Computed values

- rock-salt NaCl (Fm-3m), at 6 GPa: DFT (LDA) (remark: without LO-TO splitting) top optical phonon 254 cm⁻¹ [experiment: NaCl (Fm-3m): highest zone-centre phonon 164 cm⁻¹ (film, far-infrared transmission)]